DFT results

Within r2SCAN+U, Ba2MnRhO6 (Fm-3m) is found to have a Mn magnetic moment of 3.23 Bohr magnetons, a Rh magnetic moment of 1.07 Bohr magnetons and an O magnetic moment of 0.13 Bohr magnetons.

Within DFT (r2SCAN), ZnTiTeO₆ (P3̄1c) is found to have a √⟨u_c²⟩ of O at 298 K of 0.078 Å and a root-mean-square displacement of oxygen perpendicular to the c axis at 298 K of 0.077 Å.

Within DFT (r2SCAN), TaRuSi (Pnma) is found to have a number of electrons in occupied 5d states per Ta atom of 4.0, an EF-referenced center of mass of the occupied Ta 5d partial DOS of -2.82 eV, a number of electrons in occupied 4d states per Ru atom of 7.4, an EF-referenced center of mass of the occupied Ru 4d partial DOS of -3.02 eV, a number of electrons in occupied 3p states per Si atom of 2.9 and an EF-referenced center of mass of the occupied Si 3p partial DOS of -4.19 eV.

P-type carriers in SrSnO₃ (Imma) was studied in HSE06 + SOC, where its S at carrier concentration 1e+18 cm⁻³ and T = 300 K equals 699 μV/K, its S at carrier concentration 1e+19 cm⁻³ and T = 300 K equals 501 μV/K, its S at carrier concentration 1e+20 cm⁻³ and T = 300 K equals 306 μV/K and its S at carrier concentration 1e+21 cm⁻³ and T = 300 K equals 129 μV/K.

Within TPSS, PdZn₇ (Fm3̄m) is found to have a cell volume per atom of 13.7 Å3/atom.

MgAl2(PO4)2(OH)2·8H2O (P-1) was studied in DFT (r2SCAN), where its E_form equals -1.70 eV per atom.

27H-SiC (P3m1) (+0.5% axial strain in the [112̄0] direction) was studied in GFN1-xTB (tight binding), where its calculated minimum direct energy gap equals 3.002 eV. Measurements on unstrained SiC (3C, F-43m) find a smallest direct gap of 6.0 eV (298 K).

BaMnSi₂S₆ (C2/c) was studied in DFT (r2SCAN), where its max. atomic-sphere spin moment ms equals 4.37 Bohr magnetons.

Within hybrid DFT (HSE06), N on P's site next to O on P's site in zinc-blende InP (F-43m) is found to have a pairing energy for (N_P–O_P)⁺ from N_P⁰ + O_P⁺ (positive = bound) of 0.13 eV, a pairing energy for (N_P–O_P)⁰ from N_P⁰ + O_P⁰ (positive = bound) of 0.12 eV and a pairing energy for (N_P–O_P)⁻ from N_P⁰ + O_P⁰ + e⁻ (positive = bound) of 0.24 eV.

ScMg₂Rh₄In (P4/mmm) was studied in DFT (r2SCAN), where its absorptive part of the interband relative permittivity at 3 eV equals 10 and its absorptive part of the interband relative permittivity at 5 eV equals 9.8.

Within r2SCAN+rVV10, the 121Sb Mössbauer parameters of Y₇SbAs₅ (Cmcm) is found to have a Sb IS vs. InSb of 1.50 mm/s, a quadrupole coupling eQV_zz at the Sb site of 4.51 mm/s, an EFG tensor eigenvalue Vzz for Sb of -10.3 ×10²¹ V/m² and an EFG asymmetry parameter η at the Sb site of 0.96.

L12 Ni₃Fe (Pm3̄m) was studied in r2SCAN+rVV10, where its cell volume per atom equals 10.7 Å3/atom. Experiment gives Ni3Fe (Pm-3m) a volume of 11.14 Å³/atom (diffraction).